Calculated properties

Crystal & Space group & System & Method & Calculated band gap [eV] & lab value \\
\hline
NaS & P$\bar{1}$, #2 & - & TASK & 2.93 & - \\
RbGaAl$_{2}$Br$_{8}$ & R$\bar{3}$, #148 & - & HSE & 4.62 & - \\
Ag$_{2}$InGaSSe$_{3}$ & P1, #1 & - & HSE & 1.33 & - \\
ferroelectric BaAl$_{2}$O$_{4}$ & - & - & HSE & 5.80 & optical gap 6.5 eV (roughly, at 10 K, by ultraviolet excitation spectroscopy, on a powder) \\
C$_{26}$H$_{37}$ClO$_{6}$SSi & P1, #1 & - & HSE & 3.72 & - \\
Sr$_{3}$H$_{5}$F & Cmcm, #63 & - & HSE & 2.46 & - \\
La$_{2}$Cu$_{2}$O$_{5}$ & C2/m, #12 & - & r²SCAN & 0.97 & - \\
Ag2CdSiSeTe3 & Aem2 & Cm order with 42% unlike pairs & HSE & 1.01 & - \\
KBiS2 & R-3m & - & HSE06 with spin-orbit coupling & 1.53 & band gap 1.55 eV (powder, diffuse reflectance) \\
Cs$_{2}$Hg$_{3}$S$_{4}$ & Ibam, #72 & structure relaxed with r2SCAN+rVV10 & HSE & 2.90 & band gap 2.81 eV (direct) \\
rock-salt NaCl & Fm-3m & (001) surface, 11.2 Å film & HSE06@PBE & 6.38 & bulk NaCl (Fm-3m): band gap 8.97 eV \\
defect chalcopyrite ZnIn$_{2}$Te$_{4}$ & - & structure relaxed with r2SCAN+rVV10 & G0W0@r²SCAN & 1.94 & band gap 1.4 eV (roughly, a direct gap, at an unstated temperature, by optical absorption) \\